Simulation summary

- Ga2Na [Imma]: PBEsol, harmonic, at constant volume harmonic lattice specific heat at 298 K computed with the PBEsol functional 72.0 J/(mol K)
- rock-salt AgBr [Fm-3m]: PBEsol direction-averaged CLTE at 300 K 28.16 ppm/°C, average Grüneisen parameter at 300 K 2.488, molar heat capacity at constant pressure and 300 K 52.30 J/(mol K), S(298.15 K) 103.54 J/(mol K) [measured: linear thermal expansion coefficient = 33.8 10⁻⁶/K (cubic), Grüneisen parameter = 2.28 (expansion), heat capacity = 52.38 J/(mol K) (cubic), standard entropy = 25.6 cal/(mol K) (298.15 K)]
- CdCsP [Cmcm]: r2SCAN, harmonic, at constant volume lattice specific heat at 298 K in the harmonic approximation (r2SCAN) 71.4 J/(mol K)
- cubic antiperovskite Ca3NBi: PET-OMAD-S (machine-learned potential) lowest zone-centre optic mode frequency (negative when imaginary) 100.4 1/cm, direction-averaged CLTE at 300 K 15.37 ppm/°C, average Grüneisen parameter at 300 K 1.591, molar heat capacity at constant pressure and 300 K 116.65 J/(mol K), S(298.15 K) 161.00 J/(mol K)
- IrRu [P-6m2]: PET-OMAD-S (machine-learned potential) S(298.15 K) 60.62 J/(mol K)
- SnPdSm [Pnma]: r2SCAN, harmonic, at constant volume lattice specific heat at 298 K in the harmonic approximation (r2SCAN) 72.9 J/(mol K)
- GaBP2 [P3m1]: PBEsol S(298.15 K) 75.40 J/(mol K)
- BiCdSrH [P-3m1], element: Sr: PBEsol, harmonic, at constant volume harmonic lattice specific heat at 298 K computed with the PBEsol functional 84.0 J/(mol K)
- hexagonal lithium iodide (LiI): LDA molar heat capacity at constant pressure and 300 K 46.24 J/(mol K), S(298.15 K) 80.66 J/(mol K), orientationally averaged refractive index in the long-wavelength limit 1.849, ne − no 0.012 [measured: LiI (Fm-3m): heat capacity = 50.197 J/(mol K) (298.15 K, from polynomial fit to data), standard entropy = 86.78 J/(mol K) (298.15 K), refractive index = 1.955 (at 589.3 nm)]
- Al2PN [P-4m2]: PBEsol direction-averaged CLTE at 300 K 3.770 ppm/°C, average Grüneisen parameter at 300 K 0.658, molar heat capacity at constant pressure and 300 K 76.12 J/(mol K), S(298.15 K) 67.68 J/(mol K)
- potassium (K) [Im-3m]: PBEsol (remark: doubtful) direction-averaged CLTE at 300 K 63.05 ppm/°C, average Grüneisen parameter at 300 K 1.197, molar heat capacity at constant pressure and 300 K 27.06 J/(mol K), S(298.15 K) 62.31 J/(mol K) [measured: linear thermal expansion coefficient = 84 10⁻⁶/K (mean, mostly over 0-100 C), Grüneisen parameter = 1.34 (293 K, from expansion), heat capacity = 29.6 J/(mol K) (bcc, 298 K), standard entropy = 64.7 J/(mol K) (298.15 K, evaluated compilation)]
- GaAuHf [P63mc], element: Au: PBEsol, harmonic edge ratio ν_high/ν_low of the lowest-frequency vibrational band gap calculated with PBEsol (1 if no gap opens) 1.07, PBEsol zero-point energy 24.4 meV per atom, vibrational entropy at 298 K (PBEsol) 117.9 J/(mol K), PBEsol gold phonon band center 103 1/cm, PBEsol ⟨F⟩ of Au 149 N/m, single-axis r.m.s. vibration amplitude of gold at 0 K calculated with the PBEsol functional 0.0314 Å
- PbInSrH [P3m1], element: Sr: PBEsol, harmonic, at constant volume harmonic lattice specific heat at 298 K computed with the PBEsol functional 85.2 J/(mol K)
- Na4(O2)(OH)2 [Cmce]: r2SCAN+rVV10, harmonic upper-to-lower edge frequency ratio of the lowest phonon band gap (r2SCAN, 1 if no gap) 1.33, zero-point vibrational energy (ZPVE) from the r2SCAN meta-GGA 99.2 meV per atom, r2SCAN vibrational entropy at 298 K 212 J/(mol K), lattice specific heat at 298 K in the harmonic approximation (r2SCAN) 190 J/(mol K)
- rock-salt SnTe [Fm-3m]: PBEsol direction-averaged CLTE at 300 K 18.71 ppm/°C, average Grüneisen parameter at 300 K 2.104, molar heat capacity at constant pressure and 300 K 50.96 J/(mol K), S(298.15 K) 100.28 J/(mol K) [measured: linear thermal expansion coefficient = 20.8 10⁻⁶/K (300 K), heat capacity = 12.422 cal/(mol K) (298 K), standard entropy = 101.3 J/(mol K) (298 K)]
- Zr3PdS6 [P31m]: a learned potential, harmonic, at constant volume, on a structure that the potential relaxed and DFT didn't harmonic phonon heat capacity at 298 K calculated with a machine-learned potential 224 J/(mol K)
- Pt3CaAs [I4mm], element: Pt: a learned potential, harmonic, at constant volume, on a structure that the potential relaxed and DFT didn't harmonic phonon heat capacity at 298 K calculated with a machine-learned potential 119.0 J/(mol K)
- NaCl-type rubidium bromide (RbBr): PBE direction-averaged CLTE at 300 K 43.46 ppm/°C, average Grüneisen parameter at 300 K 1.639, molar heat capacity at constant pressure and 300 K 52.64 J/(mol K), S(298.15 K) 111.38 J/(mol K) [measured: linear thermal expansion coefficient = 38.9 10⁻⁶/K (NaCl type), Grüneisen parameter = 1.5 (298.15 K, thermodynamic), heat capacity = 51.4 J/(mol K) (283 K), standard entropy = 110 J/(mol K) (298 K)]
- NaScSe2 [R-3m]: PET-OMAD-S (machine-learned potential) lowest zone-centre optic mode frequency (negative when imaginary) 126.9 1/cm, direction-averaged CLTE at 300 K 18.09 ppm/°C, CTE perpendicular to c at 300 K 16.68 ppm/°C, linear expansion coefficient α∥c at 300 K 20.90 ppm/°C, average Grüneisen parameter at 300 K 1.369, molar heat capacity at constant pressure and 300 K 97.28 J/(mol K)
- CuLa2CsSe4 [Cmcm], element: Cu: PBEsol, harmonic, at constant volume harmonic lattice specific heat at 298 K computed with the PBEsol functional 193.6 J/(mol K)
- rock-salt BaTe [Fm-3m]: PET-OMAD-S (machine-learned potential) direction-averaged CLTE at 300 K 17.61 ppm/°C, average Grüneisen parameter at 300 K 1.635, molar heat capacity at constant pressure and 300 K 50.54 J/(mol K), S(298.15 K) 101.88 J/(mol K) [measured: standard entropy = 99.6 J/(mol K) (298 K)]
- Cu2MoSe4 [I-42m]: r2SCAN+rVV10, harmonic, at constant volume lattice specific heat at 298 K in the harmonic approximation (r2SCAN) 163.1 J/(mol K)
- CaAuAs [F-43m]: PET-OMAD-S (machine-learned potential) lowest zone-centre optic mode frequency (negative when imaginary) 94.96 1/cm, direction-averaged CLTE at 300 K 24.52 ppm/°C, average Grüneisen parameter at 300 K 2.838, molar heat capacity at constant pressure and 300 K 76.38 J/(mol K), S(298.15 K) 131.73 J/(mol K)
- CuNa2Sb [Cmcm], element: Cu: PET-OMAD, harmonic (on a structure that the potential relaxed and DFT didn't) upper-to-lower edge frequency ratio of the lowest phonon band gap (machine-learning potential, 1 if no gap) 1.09, MLIP zero-point energy E_ZPE 22.7 meV per atom, vibrational entropy at 298 K from a machine-learning potential 165.6 J/(mol K), harmonic phonon heat capacity at 298 K calculated with a machine-learned potential 96.4 J/(mol K), average vibrational frequency of Cu from a machine-learning potential 111 1/cm, one-dimensional root-mean-square displacement of copper at 298 K (MLIP) 0.155 Å
- lithium nitrate (LiNO3) [R-3c]: PBEsol, quasi-harmonic to first order, at constant pressure, with the electrons' part, if any Cp at 300 K (PBEsol) 87.0 J/(mol K) [measured: heat capacity = 83.3 J/(mol K) (298 K)]
- scheelite-type barium molybdate (BaMoO4) [I41/a], under 3 GPa pressure: PBEsol lowest zone-centre optic mode frequency (negative when imaginary) 72.14 1/cm, direction-averaged CLTE at 300 K 9.398 ppm/°C, average Grüneisen parameter at 300 K 1.052, molar heat capacity at constant pressure and 300 K 116.76 J/(mol K), S(298.15 K) 145.44 J/(mol K) [measured: BaMoO4 (I41/a) at ambient pressure: linear thermal expansion coefficient = 8.53 10⁻⁶/K (powder, 298 to 1273 K, high-temperature X-ray diffraction), heat capacity = 114.7 J/(mol K) (298 K), standard entropy = 152.7 J/(mol K) (298.15 K, low-temperature calorimetry)]
- BaTlPbH [P3m1], element: Ba: a learned potential, harmonic, at constant volume, on a structure that the potential relaxed and DFT didn't harmonic phonon heat capacity at 298 K calculated with a machine-learned potential 84.4 J/(mol K)
- Li2CuGe [F-43m]: PET-OMAD-S (machine-learned potential) lowest zone-centre optic mode frequency (negative when imaginary) 159.3 1/cm, direction-averaged CLTE at 300 K 22.60 ppm/°C, average Grüneisen parameter at 300 K 1.547, molar heat capacity at constant pressure and 300 K 89.68 J/(mol K), S(298.15 K) 105.40 J/(mol K)
- AlRu2W [Fm-3m]: PET-OMAD-S (machine-learned potential) lowest zone-centre optic mode frequency (negative when imaginary) 157.5 1/cm, direction-averaged CLTE at 300 K 8.263 ppm/°C, average Grüneisen parameter at 300 K 2.339, molar heat capacity at constant pressure and 300 K 94.04 J/(mol K), S(298.15 K) 124.36 J/(mol K)
- KBiS2 [R-3m]: PET-OMAD-S (machine-learned potential) lowest zone-centre optic mode frequency (negative when imaginary) 73.47 1/cm, direction-averaged CLTE at 300 K 21.29 ppm/°C, CTE perpendicular to c at 300 K 22.14 ppm/°C, linear expansion coefficient α∥c at 300 K 19.59 ppm/°C, average Grüneisen parameter at 300 K 1.700, molar heat capacity at constant pressure and 300 K 98.56 J/(mol K)
- HAlO2 [Pmn21]: PBEsol lowest zone-centre optic mode frequency (negative when imaginary) 267.1 1/cm, direction-averaged CLTE at 300 K 6.619 ppm/°C, average Grüneisen parameter at 300 K 1.181, molar heat capacity at constant pressure and 300 K 51.52 J/(mol K), S(298.15 K) 32.968 J/(mol K) [measured: Al2O3(H2O) (phase not stated): standard entropy = 16.83 cal/(mol K) (298 K); HAlO2 (Pnma): linear thermal expansion coefficient = 7.7 10⁻⁶/K (along b, 300 K, XRD by Sugiura et al.); HAlO2 (diaspore, Pnma): heat capacity = 53.3 J/(mol K) (298 K)]
- zinc-blende cadmium telluride (CdTe) [F-43m]: PBEsol direction-averaged CLTE at 300 K 5.264 ppm/°C, average Grüneisen parameter at 300 K 0.558, molar heat capacity at constant pressure and 300 K 48.82 J/(mol K), S(298.15 K) 95.02 J/(mol K) [measured: linear thermal expansion coefficient = 4.9 10⁻⁶/K (300 K), Grüneisen parameter = -0.85 (limit T to 0 K, from thermal data), heat capacity = 49.2 J/(mol K) (cubic, 300 K), standard entropy = 95.2 J/(mol K) (cubic, 298 K)]